Computed values

According to DFT (PBE), tetragonal Al₈Ir₄Sc [I4/mmm] has a formation enthalpy of -0.73 eV per atom.
At the r2SCAN meta-GGA level, hexagonal PdGdP [P6₃/mmc] shows an atomic volume of 19.2 Å³/atom.
According to DFT (PBEsol), rhombohedral ordered GaP₀.₅As₀.₅ [R3̄m] has a N(E) within ~0.2 eV of EF of 0.462 states/eV per atom and an average vF of 8.395 10⁵ m/s.
According to r²SCAN+U, monoclinic VFeO₃ [Cc] has a calculated density of 5.05 g/cm3 and an energy above the convex hull of competing phases of 78 meV/atom.
At the r²SCAN+rVV10 level, a (001)-oriented triclinic HgLu₂S₄ surface [P1̄] shows a surface ionization potential (IP) of 6.41 eV.
According to DFT (PBEsol), cubic ordered MoGe₀.₅Si₀.₅ [Fm3̄m] has a calculated density of 8.511 g/cm3, an avg. NN distance rNN of 2.647 angstrom, a lattice constant a of 6.112 angstrom and an average distance from the Mo site to its 8 nearest neighbors of 2.647 angstrom.
At the r²SCAN+rVV10 level, the (100) surface of Sn2GeN4 [Fd-3m] shows an E_surf of 2.19 J/m2.
At the mBJ level, Ca2CuO2Cl2 [I4/mmm] shows a calculated Eg (mBJ) of 2.52 eV. In experiments on it, the band gap is 2.0 eV (single crystal, 77 K, scanning tunnelling spectroscopy).
At the HSE06+D3 level, rhombohedral UTeO₆ [R3̄] shows a calculated direct gap Eg^dir of 3.57 eV, a calculated density of 6.93 g/cm3 and an energy above the convex hull of competing phases of 34 meV/atom.
According to r²SCAN with independent particles and HSE06's gap, where absorption reaches 1 per μm, tetragonal CaSiN₂ [I4̄2d] (gap: HSE06, wavelength: 589, thickness: 500) (remark: by direct transitions alone, 0.18 eV above the indirect gap) has a photon energy at α = 1 × 10⁴ cm⁻¹ of 5.58 eV.
At the r²SCAN with spin-orbit coupling level, monoclinic In₃AsTe₃ [Pm] shows an energy gap from the r2SCAN meta-GGA with spin-orbit interaction of 0.00 eV.
According to DFT (PBE), a (110)-oriented cubic K₃Sb surface (11.9 Å film) has a surface electron affinity (EA) of 2.26 eV. Measurements on K3Sb (cubic, Fm-3m) find a surface electron affinity of 0.9 eV (p-type photocathode).